Within r2SCAN, Al6Hf2Y (P6/mmm, No. 191) is found to have a mean atomic volume of 18 Å³/atom.
Experiment gives K2O9Si4 (P63/m) a volume of 12.00 Å³/atom (diffraction). Within HSE06, K2O9Si4 (P6_3/m, No. 176) is found to have a mean atomic volume of 12 Å³/atom.
Within r²SCAN+rVV10, Ta3Te5 (P2_1/m, No. 11) (spin-paired calculation) is found to have a mean atomic volume of 27 Å³/atom.
TaNi (P4/mmm) was studied in WC, where its mean atomic volume equals 14 Å³/atom.